Computed values

monoclinic EuI6U [C2/c] was studied in r²SCAN+rVV10, where its cell volume per atom equals 45.1 Å3/atom.
PtAlO4 [I41md] was studied in DFT-HSE06, where its magnitude of the largest Pt magnetic moment within atomic spheres equals 0.30 Bohr magnetons and its magnitude of the largest O magnetic moment within atomic spheres equals 0.16 Bohr magnetons.
Within DFT-r2SCAN, monoclinic LiMo4Nd2O16Rb [C2/c] is found to have an electron occupation of the 2p subshell per oxygen atom of 4.8 and an O 2p-band center vs. VBM (occupied states) of -2.06 eV.
tetragonal AgAl4Ti5 [P4/mmm] was studied in DFT-r2SCAN, where its orbital-resolved DOS at EF for Ti 3d (eV⁻¹ per Ti atom) equals 0.99, its orbital-resolved DOS at EF for Ag 4d (eV⁻¹ per Ag atom) equals 0.072 and its orbital-resolved DOS at EF for Al 3p (eV⁻¹ per Al atom) equals 0.13.
Within r²SCAN+rVV10, fluorite CaF2(111) grown on trigonal AlPO4(0001) is found to have a smallest cross-interface atomic separation of 1.69 Å.
Within r²SCAN+U+rVV10, monoclinic CoCl2·2H2O [C2/m] is found to have a total magnetic moment per atom of 0.00 Bohr magnetons per atom. When it is measured, the saturation moment per atom is 0.3333 μB (in a saturating field, 4 K, magnetization).
monoclinic MnS6Tl2Zr2 [C2/m] was studied in r²SCAN+rVV10, where its avg. Bader charge (Tl) equals 0.66 e, its avg. Bader charge (Mn) equals 1.29 e, its avg. Bader charge (Zr) equals 2.19 e and its avg. Bader charge (S) equals -1.17 e.
orthorhombic Fe2Ga [Pnma] was studied in DFT-r2SCAN, where its electronic density of states at the Fermi level N(EF) equals 0.41 per eV per atom.
Within GFN1-xTB (tight binding), tetragonal Al3In2P5 [I-4m2] is found to have a G_VRH of 29.14 GPa, an E_Hill of 76.66 GPa, an elastic modulus C11 of 116.2 GPa, an elastic modulus C12 of 38.42 GPa, an elastic modulus C13 of 55.75 GPa and an elastic modulus C33 of 90.66 GPa.
tetragonal CrMoO6Si [P4_2nm] was studied in r²SCAN+U shifted to the HSE06 gap, where its calculated absorption edge offset above Eg equals 0.25 eV, its direct-transition absorption onset at α = 10 × 10⁴ cm⁻¹ equals 3.09 eV, its direct-transition absorption coefficient α(589 nm) equals 0.00 per μm and its ideal solar cell efficiency for a 0.5 μm thick absorber with direct absorption only equals 12.1 %.
monoclinic Al9CuMg4O36Si9 [P2] was studied in DFT-r2SCAN, where its avg. Bader charge (Cu) equals 0.74 e, its avg. Bader charge (Mg) equals 1.78 e, its avg. Bader charge (Al) equals 2.58 e, its avg. Bader charge (Si) equals 3.35 e and its avg. Bader charge (O) equals -1.70 e.
LaPt2Al2 [P4/nmm] was studied in DFT-r2SCAN, where its shortest Pt–Al distance equals 2.51 Å and its shortest La–Pt distance equals 3.31 Å.
amorphous 45.5HfO2·19.8La2O3·34.7SiO2 was studied in r²SCAN+rVV10 (remark: a learned potential made the glass; this method failed its lab check; its conductivities tend to be low), where its thermal conductivity (Allen-Feldman, 300 K) equals 0.641 W/m-K and its thermal diffusivity at room temperature equals 0.297 mm²/s.
Within DFT-r2SCAN, hexagonal RuS6V3 [P6_322] is found to have a total magnetic moment per atom of 0.00 Bohr magnetons per atom.
Within r²SCAN + spin-orbit coupling, hexagonal GeLiTb [P-62m] (remark: The undoped crystal's own electrons and holes change the coefficient by 10 μV/K or more up to 10²⁰ per cm³ at 300 K, up to 10²⁰ at 600 K and up to 10²¹ at 900 K, and the second set's often at heavier doping and lower temperature too. Those values, of which some even have their sign reversed, hang on the overlap, and on giving electrons and holes the same relaxation time. r2SCAN can close a real gap. In the DFT code and without spin-orbit coupling, HSE06 gives these bands no gap) is found to have an intrinsic Saa(300 K) of 1 uV/K, an intrinsic Saa(600 K) of 21 uV/K, an intrinsic Saa(900 K) of 34 uV/K, a c-axis Seebeck coefficient αc (undoped, T = 300 K) of -64 uV/K, a c-axis Seebeck coefficient αc (undoped, T = 600 K) of -60 uV/K and a c-axis Seebeck coefficient αc (undoped, T = 900 K) of -52 uV/K.
Within DFT-r2SCAN, tetragonal CNi6Sc2 [P4/mmm] is found to have a Vzz(Sc) of 0.71 ×10²¹ V/m², an asymmetry parameter of the electric field gradient at Sc of 0.00, a size of the Sc NMR quadrupolar coupling CQ of 3.77 MHz, a position of the highest-frequency peak in the scandium NQR spectrum of 0.808 MHz, a Vzz(C) of 0.56 ×10²¹ V/m² and an asymmetry parameter of the electric field gradient at C of 0.00.